shandite-type Ni3Sn2S2 (R-3m) / r2SCAN / N(EF) including spin-orbit coupling 0.40 per eV per atom
Sr3SiO (Pnma), N on Si's site / r²SCAN+rVV10 with HSE06 band edges / unpaired-electron count n_unp at a net charge of +1 0.00 / unpaired-electron count n_unp at a net charge of 0 1
orthorhombic RbDy₂Cl₇ (Pnma) / r²SCAN+rVV10 / electron mass parallel to the b-axis 0.90 m₀ / electron effective mass along c 1.5 m₀ / effective mass of electrons along the crystallographic a axis 3.4 m₀
rhombohedral MnPd₁₂Cu₆ (R-3) / r2SCAN / average atomic basin volume of manganese from Bader analysis 10.5 Å^3 / average atomic basin volume of palladium from Bader analysis 15.5 Å^3 / average atomic basin volume of copper from Bader analysis 11.4 Å^3
triclinic CaY₆TcSi₈O₂₈ (P1), (0 0 1) surface plane / r2SCAN (remark: may be polar) / surface energy σ 1.1 J m⁻²
orthorhombic AgInTeSe (I2₁2₁2₁) / HSE06 / ΔHf -0.5 eV atom⁻¹
Rh5CuIn4 (P4/mmm) / r2SCAN / reflectivity (450 nm) 50 % / reflectivity (550 nm) 51 % / reflectivity (633 nm) 54 % / reflectivity (650 nm) 54 %
monoclinic HfZr₂Ni₃PdAs₄ (Pm) / r2SCAN / N(EF) including spin-orbit coupling 0.15 per eV per atom
Ta5Mo4Mn (C2/m) / r2SCAN / K0 198 GPa
cubic AuBr (aurous bromide) (F-43m) / r²SCAN+rVV10 / V/N 29 A^3/atom; vs measured: AuBr (I41/amd): volume 27.85 Å³/atom (diffraction)
monoclinic LiBaAuS₂ (P2/c) / r²SCAN+rVV10 / ΔE(VB1–VB2) 0.22 eV
BaSrAuGeSi2 (Fmmm) / r2SCAN (remark: metallic, and in good metals electrons carry most of the heat) / Pugh's ratio B/G 1.42 / longitudinal sound velocity vL 4.51 km s⁻¹ / transverse sound velocity 2.72 km s⁻¹ / average acoustic velocity 3.01 km s⁻¹ / Debye characteristic temperature 304 K / lower limit of lattice thermal conductivity 0.64 W m⁻¹ K⁻¹
Ti₂AlN (0001) [P6₃/mmc]/Si₃N₄ (10-10) [P31c] interface / r²SCAN+rVV10 (remark: this method failed a lab check: work of separation) / work of interfacial separation 4.53 J m⁻²
Bi3ScO7 (C2221) / HSE06 + SOC / undoped electrical conductivity over relaxation time along the c axis at 300 K 0.080 ×10¹⁸ per Ω m s / undoped electrical conductivity over relaxation time along the c axis at 600 K 0.79 ×10¹⁸ per Ω m s / undoped electrical conductivity over relaxation time along the c axis at 900 K 2.4 ×10¹⁸ per Ω m s
LuSc3S4F4 (I4mm) / PBEsol (remark: doubtful) / average high-frequency dielectric constant 8.094 / mean long-wavelength refractive index 2.845
YSnF7 (P21) / r2SCAN / piezoelectric stress coefficient e33 maximized over crystal orientation 0.35 C/m2
rhombohedral Ti₂SbS (R3m), As_Sb center, site fraction 1/16 / r2SCAN / substitution energy E_sub -0.6 eV
HfO2 (Pca21), Si on Hf's site next to a vacancy of O / r2SCAN / pair binding energy (Si_Hf× + Vac_O•• ⇌ (Si_Hf–Vac_O)••, positive if bound) 1.35 eV / pair binding energy (Si_Hf× + Vac_O• ⇌ (Si_Hf–Vac_O)•, positive if bound) 1.09 eV / pair binding energy (Si_Hf× + Vac_O× ⇌ (Si_Hf–Vac_O)×, positive if bound) 0.63 eV / pair binding energy (Si_Hf′ + Vac_O× ⇌ (Si_Hf–Vac_O)′, positive if bound) 0.88 eV / pair binding energy (Si_Hf′′ + Vac_O× ⇌ (Si_Hf–Vac_O)′′, positive if bound) 1.04 eV / pair binding energy (Si_Hf′′ + Vac_O′ ⇌ (Si_Hf–Vac_O)′′′, positive if bound) 1.14 eV
trigonal MgZrPd₂Ga₂ (P-3m1) / r2SCAN (remark: metallic, and in good metals electrons carry most of the heat) / Pugh's ratio B/G 2.64 / longitudinal sound velocity vL 4.62 km s⁻¹ / transverse sound velocity 2.32 km s⁻¹ / average acoustic velocity 2.60 km s⁻¹ / Debye characteristic temperature 302 K / lower limit of lattice thermal conductivity 0.78 W m⁻¹ K⁻¹
hexagonal LaIn₃ (P6₃/mmc) / r2SCAN / electron occupation of the 5d subshell per lanthanum atom 2.4 / La 5d-band center vs. EF (occupied states) -2.10 eV / electron occupation of the 4f subshell per lanthanum atom 0.1 / La 4f-band center vs. EF (occupied states) -1.19 eV / electron occupation of the 5s subshell per indium atom 1.1 / In 5s-band center vs. EF (occupied states) -5.19 eV
tetragonal Hf₆ZnAl (P4/mmm) / r2SCAN / EFG tensor eigenvalue Vzz for Zn 0.12 ×10²¹ V/m² / EFG asymmetry parameter η at the Zn site 0.00 / Zn quadrupolar coupling constant CQ (absolute value) 0.344 MHz / highest Zn NQR frequency 0.103 MHz / EFG tensor eigenvalue Vzz for Al -0.03 ×10²¹ V/m²
tetragonal EuGa₂Al₂ (I4/mmm) / r2SCAN / net magnetization 1.4 μB per atom; vs measured: saturation moment per atom 1.4 μB (tetragonal ordered BaAl4-type, Al on 4d and Ga on 4e, single crystal, 1.8 K, magnetisation isotherms up to 7 T)
orthorhombic Mg₂Zn₂In₃ (Cmmm) / r2SCAN / partial DOS of Zn 3d states at EF per eV and Zn atom 0.007 / partial DOS of In 5s states at EF per eV and In atom 0.12 / partial DOS of In 5p states at EF per eV and In atom 0.34
monoclinic SnSiTe₃ (C2/m) / r²SCAN+rVV10 / electron occupation of the 5s subshell per tin atom 1.8 / occupied Sn 5s band centre relative to the VBM -6.22 eV / electron occupation of the 5p subshell per tin atom 2.1 / electron occupation of the 3p subshell per silicon atom 2.5 / electron occupation of the 5s subshell per tellurium atom 1.8 / occupied Te 5s band centre relative to the VBM -11.26 eV
cubic Rb₂UNbO₆ (Fm-3m) / r²SCAN+U / formation energy relative to the convex hull 27 meV atom⁻¹ / volumetric mass density 6.76 g/cm3
tetragonal CaIr₂Al₉ (I4₁/amd) / r2SCAN / average partial charge on calcium by Bader partitioning 1.36 e / average partial charge on iridium by Bader partitioning -5.51 e / average partial charge on aluminum by Bader partitioning 1.07 e
tetragonal Co₂Ni₃Cu₂ (I4mm), (1 0 0) surface plane, film 3.7 angstroms in thickness / PET-OMat-S (machine-learned potential) / surface energy σ 2.3 J m⁻²
La2Ag3 (I4/mmm) / r2SCAN / reflectivity (450 nm) 49 % / reflectivity (550 nm) 55 % / reflectivity (633 nm) 58 % / reflectivity (650 nm) 58 %
trigonal KNpF₆ (P-31c) / r2SCAN / Np spin moment magnitude (with SOC) 1.57 Bohr magnetons / net spin moment with SOC 1.78 μB per formula unit
glassy Al₀.₂₉Hf₀.₂₈La₀.₂₇Y₀.₁₆O₁.₆₄ / r2SCAN (remark: a learned potential made the glass) / DC dielectric constant 17.472
orthorhombic SrSc₂Se₄ (Pnma) / r²SCAN+rVV10 / K0 65 GPa
hexagonal Ba₃SbBO₃ (P6₃/mmc) / r²SCAN+rVV10 / electron effective mass for density of states calculations 2.3 m₀ / Nc at 300 K 8.8e+19 per cm³ / E_CB2 − E_CB1 0.00 eV / effective mass of holes 0.72 m₀ / valence band DOS mass 3.0 m₀ / VB effective density of states at 300 K 1.3e+20 per cm³